β-tin [I4₁/amd], mu star: 0.09 by anisotropic Eliashberg theory in PBEsol with spin-orbit coupling → superconducting temperature by anisotropic Eliashberg theory with spin-orbit coupling 4.2 K
hexagonal Lu₁₁Ag₉F₄₂ [P6̄] by HSE06 → computed band gap Eg 4.68 eV
C [Fd-3m], -0.8% uniaxial strain along [001] by MEAM (force field) (remark: without LO-TO splitting) → highest optical phonon frequency at Γ 759 1/cm; vs experiment: unstrained C (diamond, Fd-3m): highest zone-centre phonon 1333 cm⁻¹ (single crystal, confocal micro-Raman)
orthorhombic Li₂PNO₂ [Cmc2₁], +2% biaxial strain in the (010) plane by PBEsol → static dielectric constant 6.8
trigonal AgAu₃ [P3̄m1] by PBE+D3(BJ) → average volume per atom 17.1 Å³/atom
cubic Li₂AgAl [Fm3̄m] by r2SCAN → average volume per atom 15.1 Å³/atom; vs experiment: Li2AgAl (F-43m): volume 16.00 Å³/atom (diffraction)
Sc2Ti3CN4 [R-3m] by r2SCAN → D_calc 4.81 g/cc, cohesive energy (E_coh) 6.56 eV per atom, DOS at EF 0.355 per eV per atom
cubic barium chloride [Fm3̄m] by PBEsol (remark: doubtful) → electron band mass 0.92 m_0
copper (Cu), (1 1 1)-oriented surface, 16.8 Å film by PBE → WF 4.75 eV; vs experiment: work function 4.89 eV (fcc, single crystal, (111) face)
rhombohedral SrCu₂Ga [R3̄m], wavelength: 633, thickness: 10 by r2SCAN+rVV10 → minimum plasma energy over polarizations 2.51 eV, median-to-maximum ratio of the plasma frequencies along the three principal axes 1, transparency bandwidth above the lowest plasmon energy 0.00 eV, reflectivity R(λ = 633 nm) 72 %, plasmonic figure of merit −ε′/ε″ at 633 nm 1.47, CIELAB L* 82
orthorhombic BaCaPt [Pnma], wavelength: 633, thickness: 10 by r2SCAN, for the best-conducting or the mean polarisation → lowest plasmon resonance energy (max-conductivity or avg. polarization) 2.68 eV
Fe3O2(SO4)2 [P-1] by r2SCAN → D_calc 3.79 g/cc, cohesive energy (E_coh) 4.71 eV per atom, DOS at EF 0.068 per eV per atom
monoclinic NaLi₃(BF₄)₄ [P2/m] by PBEsol (remark: without LO-TO splitting) → highest optical phonon frequency at Γ 1147 1/cm
rhombohedral GaAlO₃ [R3m], +1% biaxial strain in the (0001) plane by HSE06@PBE → computed band gap Eg 3.62 eV; vs experiment: GaAlO3 (alloy, R-3c): band gap 6.45 eV (film, XPS energy-loss onset)
BiSb [Fm-3m] by r2SCAN+rVV10 → enthalpy of formation 0.04 eV per atom
orthorhombic CsBeAs [Imma] by r2SCAN → D_calc 4.00 g/cc, energy relative to competing phases 18 meV per atom, cohesive energy (E_coh) 3.01 eV per atom